Values from experiment

Ba3MgNb2O9 (perovskite, P-3m1, Z = 1, ceramic) by measurement -> cell volume V 204.8 Å³
SnH12C2N6Cl6 (C2/c, 108 atoms per cell, 298 K, diffraction) by measurement -> cell volume V 1535 Å³
CeHg3 (Mg3Cd type, P63/mmc, 8 atoms per cell) by measurement -> cell volume V 195.5 Å³
SrCO3 (Pnma, Z = 4, diffraction) by measurement -> cell volume V 255.1 Å³